{"compound": "cobalt boride (Co2B)", "space_group": "I4/mcm, tetragonal", "system": "double counting: fixed, bands: pbesol, kelvin: 600", "method": "PBEsol+DMFT at 600 K with a fixed double counting, paramagnetic", "paramagnet's gap by DMFT [eV]": 0.0, "mass enhancement by DMFT": 1.79, "electronic heat capacity coefficient γ by DMFT, per formula unit [mJ/(mol K²)]": 32.9, "paramagnet's largest lasting local moment along one axis by DMFT [μB]": 0.46, "largest instantaneous local moment along one axis by DMFT [μB]": 1.49, "measured": "Co2B (I4/mcm): band gap 0 eV (a metal, no gap), Sommerfeld coefficient 13.401 mJ/(mol K²)"}
{"compound": "B20 CoSi", "space_group": "P213", "method": "r2SCAN+DMFT at 600 K with a fixed double counting, paramagnetic", "paramagnet's gap by DMFT [eV]": 0.0, "mass enhancement by DMFT": 1.28, "electronic heat capacity coefficient γ by DMFT, per formula unit [mJ/(mol K²)]": 0.9, "instantaneous local moment by DMFT [μB]": 1.279, "lasting local moment by DMFT [μB]": 0.07, "measured": "Sommerfeld coefficient 1 mJ/(mol K²) (at a low temperature, from the heat capacity, on a single crystal)"}